First-principles data

| formula | symmetry | case | experiment | method | result |
|---|---|---|---|---|---|
| La8PtCu2 | C2/m | - | - | r²SCAN | hull distance 39 meV atom⁻¹; E_coh 4.36 eV per atom; density of states at the Fermi level 0.88 per eV per atom; Sommerfeld parameter γ from the bare DOS at E_F 22.9 mJ/(mol K²); D_calc 7.21 g cm⁻³; ΔE_f with SOC -0.274 eV per atom |
| LaCoPO | P4/nmm | (100) surface, 7.8 Å film | - | PBEsol+DMFT | electronic specific heat coefficient C_el/T 5.132 mJ/(mol K²) |
| monoclinic FePt₃Al | #15 | - | - | r²SCAN | hull distance 52 meV atom⁻¹; E_coh 5.69 eV per atom; density of states at the Fermi level 0.42 per eV per atom; Sommerfeld parameter γ from the bare DOS at E_F 4.90 mJ/(mol K²); D_calc 15.32 g cm⁻³; ΔE_f with SOC -0.600 eV per atom |
| Y3VB7 | Cmcm | - | - | r²SCAN | hull distance 5 meV atom⁻¹; E_coh 6.16 eV per atom; density of states at the Fermi level 0.27 per eV per atom; Sommerfeld parameter γ from the bare DOS at E_F 7.0 mJ/(mol K²); D_calc 5.06 g cm⁻³ |
| Ag2In2SiS6 | Cc | - | - | r²SCAN | vib. entropy (50 K) 68 J/(mol K); vib. entropy (100 K) 152 J/(mol K); vib. entropy (200 K) 284 J/(mol K); vib. entropy (298 K) 377 J/(mol K); vib. entropy (600 K) 558 J/(mol K); vib. entropy (1000 K) 695 J/(mol K) |
| monoclinic indium sulphide (In2S3) | #12 | - | In2S3 (I41/amd): standard entropy 163.6 J/(mol K) (298.15 K, evaluated compilation); In2S3 (tetragonal beta, ordered-vacancy defect spinel, I41/amd): linear thermal expansion coefficient 11.7 10⁻⁶/K (in the basal plane, 309 to 704 K, temperature-dependent synchrotron powder XRD); In2S3 (tetragonal, I41/amd): heat capacity 114.6 J/(mol K) (powder, 298.15 K, Tian-Calvet and relaxation calorimetry) | r²SCAN | minimum optical phonon frequency ω_min at the Γ point (imaginary modes negative) 42.84 cm⁻¹; direction-averaged CLTE at 300 K 15.84 ×10⁻⁶ K⁻¹; heat-capacity-weighted average of the mode Grüneisen parameters at 300 K 1.394; constant-pressure heat capacity at 300 K 118.00 J/(mol K); entropy at 298.15 K 165.35 J/(mol K) |
| NiAs-type titanium(II) sulfide (TiS) | - | at p = 3 GPa | - | PBEsol+DMFT | electronic specific heat coefficient C_el/T 4.472 mJ/(mol K²) |
| Sc4MgRh2Zn | R-3m | - | - | r²SCAN | hull distance 57 meV atom⁻¹; E_coh 4.37 eV per atom; density of states at the Fermi level 0.63 per eV per atom; Sommerfeld parameter γ from the bare DOS at E_F 11.76 mJ/(mol K²); D_calc 5.43 g cm⁻³ |
| orthorhombic TiCo₂Ni | #65 | - | - | PBEsol+DMFT | electronic specific heat coefficient C_el/T 24.996 mJ/(mol K²) |
| Cs3Sc2ZrTe6 | C2/m | - | - | r²SCAN+rVV10 | hull distance 30 meV atom⁻¹; E_coh 4.01 eV per atom; density of states at the Fermi level 0.44 per eV per atom; Sommerfeld parameter γ from the bare DOS at E_F 12.5 mJ/(mol K²); D_calc 5.33 g cm⁻³; ΔE_f with SOC -1.360 eV per atom |
| cubic TaNbWMo | #216 | - | - | PBEsol+DMFT | electronic specific heat coefficient C_el/T 5.452 mJ/(mol K²) |
| tetragonal Co₂Rh₄GaAl | #123 | - | - | r²SCAN | hull distance 20 meV atom⁻¹; E_coh 5.18 eV per atom; density of states at the Fermi level 0.31 per eV per atom; Sommerfeld parameter γ from the bare DOS at E_F 5.84 mJ/(mol K²); D_calc 9.93 g cm⁻³ |